According to r2SCAN+U, Ca1 O4 V2 (space group P2$_{1}$/m, no. 11) has a band gap pressure coefficient of -9.3 meV/GPa, a calculated band gap volume deformation potential of 1.23 eV, a calculated direct-gap volume deformation potential a$_{V}$ of 1.74 eV, a log-log slope of magnetic moment versus volume of 0.27 and an inverse volume compressibility of 132 GPa.

At the AFQMC on cohesion (with the RPA's size correction) level, LiBe4P3 (space group I4mm) shows a cohesive energy from auxiliary-field quantum Monte Carlo of 3.71 eV per atom and a fraction of the cohesive energy due to electron correlation of 37 %.

At the PET-OMat-S (machine-learned potential) level, Si1 Ti2 (space group I4/mcm, no. 140) shows an atomic volume of 16 Å3/atom.

At the r2SCAN level, Nb1 O6 Sr2 Yb1 (space group P2$_{1}$/c, no. 14) shows a per-atom electron population of the occupied O(2p) states of 5.0 and a band center ε_2p − E$_{VBM}$ of occupied O states of -2.30 eV.

According to PBEsol, Cd1 N2 Ta1 (space group I4$_{1}$/amd, no. 141) (remark: without LO-TO splitting) has an ω$_{max}$(Γ) of 527 cm⁻¹.

According to HSE06, an yttrium-on-hafnium substitution neighboring a lanthanum-on-hafnium substitution in ferroelectric orthorhombic hafnium oxide has an E(-2/0) - E$_{VBM}$ of 1.10 eV and an E$_{CBM}$ - E(-2/0) of 4.99 eV.

According to r2SCAN+U, Nb1 O4 Ti1 (space group C2/m, no. 12) has an average titanium spin moment with its induced spin polarisation included of 1 Bohr magnetons.

At the r2SCAN with HSE06 band edges level, Sr on Ag's site in AgBi4F13 (space group I-4) (remark: further charges may be stable) shows a PL FWHM (300 K, hole capture, initial charge 0) of 0.79 eV.

According to GW (G0W0@r2SCAN), cubic magnesium peroxide has a calculated lowest direct bandgap of 8.29 eV, a quasiparticle weight at the valence band maximum of 0.80 and a quasi-particle pole strength at the conduction band bottom of 0.82. In the lab, MgO2 (Pa-3) shows an optical gap of 4.41 eV (nanostructure, UV-Vis absorption).

According to r2SCAN, calcium metatantalate (space group P4/mmm, no. 123) has an atomic volume of 13 Å3/atom. Experiment gives CaTa2O6 (Pnma) a volume of 12.41 Å³/atom (diffraction).

According to r2SCAN+U, F4 Sr1 V1 (space group C2/c, no. 15) has an average atomic basin volume of strontium from Bader analysis of 16.4 Å3, an average atomic basin volume of vanadium from Bader analysis of 11.0 Å3 and an average atomic basin volume of fluorine from Bader analysis of 14.9 Å3.

At the r2SCAN+rVV10 level, Cs2 Np2 Se5 (space group Cmce, no. 64) shows a local magnetic moment on Np of 3.13 Bohr magnetons.

According to r2SCAN+U, Na3 O12 S3 V1 (space group P-1, no. 2) has an energy separation between the spin-up and spin-down valence band maxima of 1.48 eV and an energy separation between the spin-up and spin-down conduction band minima of 1.26 eV.

According to r2SCAN, ZrPd2NiSi4 (space group Pm) has an a-axis lattice constant of 5.647 Å, a lattice parameter b of 3.707 Å, a lattice constant c of 5.803 Å, a mass per unit volume of 6.630 g cm⁻³, an avg. NN distance r$_{NN}$ of 2.397 Å and a lattice angle β of the conventional cell of 101.6 °.

At the mBJ level, Cs2MoOF5 (space group I4mm) (-1.2% biaxial strain in the (001) plane) shows a net magnetization of 0.1 μ_B/atom.

According to HSE06, Zn on Si's site next to interstitial Cr in diamond cubic Si (space group Fd-3m) has a binding energy E$_{b}$ (energy cost of separating the pair) for p-type limit, E$_{F}$ = E$_{v}$ of 1.61 eV, a binding energy E$_{b}$ (energy cost of separating the pair) for E$_{F}$ = E$_{v}$ + E$_{g}$/2 of 1.52 eV, a binding energy E$_{b}$ (energy cost of separating the pair) for n-type limit, E$_{F}$ = E$_{c}$ of 1.27 eV and a binding energy E$_{b}$ (energy cost of separating the pair) for neutral pair from neutral constituents of 2.34 eV.

At the r2SCAN level, B3 Fe1 V1 (space group Cmcm, no. 63) shows a 450 nm reflectance of 49 %, a 550 nm reflectance of 50 %, a 633 nm reflectance of 54 % and a 650 nm reflectance of 54 %.

At the r2SCAN level, Ba3 C3 Co1 N3 (space group P6$_{3}$/m, no. 176) shows an average on-site force constant of Ba of 79 N/m, an average on-site force constant of Co of 434 N/m, an average on-site force constant of C of 544 N/m and an average on-site force constant of N of 409 N/m.

According to r2SCAN, the (001) surface plane of Al1 Li1 O8 Se2 (space group C2/m, no. 12) (remark: may be polar) has a surface energy σ of 1.0 J m⁻².

At the HSE06 level, a lead-on-hafnium substitution in amorphous HfSiO$_{4}$ (remark: this method failed its lab check; a learned potential made the glass) shows a std. dev. of the 0/-1 charge transition level (above VBM, over sites) of 0.35 eV, a std. dev. of the -1/-2 charge transition level (above VBM, over sites) of 0.28 eV and a std. dev. of the 0/-2 charge transition level (above VBM, over sites) of 0.28 eV.

At the PET-OMAD-S (machine-learned potential) level, antiperovskite Sr$_{3}$NSb (space group Pm-3m, no. 221) shows an isotropic aggregate V$_{P}$ of 4.716 km s⁻¹, a transverse acoustic velocity v$_{T}$ in polycrystalline form of 2.996 km s⁻¹ and a θ$_{D}$^el of 326.9 K.

At the HSE06 level, Ho on Zn's site in brannerite-type ZnV2O6 (space group C2/m) (remark: 4f levels left out) shows an E(0/+1) - E$_{VBM}$ of 2.53 eV and an E$_{CBM}$ - E(0/+1) of 1.29 eV.

According to r2SCAN + SOC, Sc4Co2RhGa (space group R-3m) has a Co orbital magnetic moment (spin quantization axis along c) of 0.050 Bohr magnetons and a Co orbital moment for magnetization along the a axis of 0.050 Bohr magnetons.

At the r2SCAN level, Au4 Ba2 Ga3 Sb1 (space group P-4m2, no. 115) shows a σ$_{abs}$/V for a small spherical nanoparticle in water at λ = 400–700 nm of 21 μm²/μm³ and a σ$_{abs}$/V for a small spherical nanoparticle in water at λ = 700–1350 nm of 5.2 μm²/μm³.

According to r2SCAN+rVV10, amorphous Ta$_{25.1}$La$_{4.8}$O$_{70.1}$ (remark: a learned potential made the glass) has an average Born effective charge of La of 4.52 e, an average Born effective charge of O of -2.46 e and an average Born effective charge of Ta of 5.99 e.

At the r2SCAN+rVV10 level, amorphous Hf$_{23.4}$Zr$_{11.5}$O$_{56}$N$_{9.1}$ (remark: a learned potential made the glass) shows a dens. of 8.31 g cm⁻³.

At the PBEsol level, Ag2 Hf1 In1 (space group P2/m, no. 10) shows a formation enthalpy of 0.0 eV per atom.

At the r2SCAN level, YHf3Fe8 (space group R3m) shows a net magnetization of 1.2 μ_B/atom.

At the r2SCAN level, PbPtF6 (space group R-3m) shows an effective mass of electrons of 0.88 m0.

According to r2SCAN, Hf3 O8 V2 (space group P2/m, no. 10) has an atomic volume of 12 Å3/atom.

At the r2SCAN level, B2 Hf1 Ir5 Sc2 (space group P4/mbm, no. 127) shows a dip position in the reflection spectrum of 490 nm and a R at the reflectance dip of 46 %.

According to PBEsol, strontium carbonate (space group C2/m, no. 12) has a formation enthalpy of -2.3 eV per atom. In experiments on SrCO3 (Pnma), the formation enthalpy is -1218.4 kJ/mol, or -2.5255 eV/atom (298 K).